The measured ionization potential of plutonium is 6.03 eV.

Americium has an ionization potential of 5.97 eV.